Crystal  Symmetry  Case  Method  Remark  Highest optical phonon frequency at Γ [cm^-1]  experiment
alpha-KHF2  I4/mcm  -  r2SCAN+D4  without LO-TO splitting  1370  highest zone-centre phonon = 1450 cm⁻¹ (infrared absorption between 90 and 293 K)
PdGa3  Cmcm  -  GGA-PBEsol  doubtful: it relaxed to a cell whose proportions differ from the given one's by over 8%; without LO-TO splitting  275  -
MgP  P4_2/mnm  -  r²SCAN  without LO-TO splitting  447  -
Mg2MnSnO6  R3  -  r²SCAN  without LO-TO splitting  659  -
Pt2AuIn  P4/mmm  -  r²SCAN  without LO-TO splitting  168  -
CV2  P-3m1  uniaxial [11-20] strain of +2.4%  r²SCAN  without LO-TO splitting  730  -
Cs3RbAs4H4  P1  at 3 GPa  MACE-MPA-0+D3(BJ) (machine-learned potential)  without LO-TO splitting  1763  -
CuAu-ordered CuAlSe2  P-4m2  +0.8% uniaxial strain along [110]  r2SCAN+D3(BJ)  without LO-TO splitting  379  -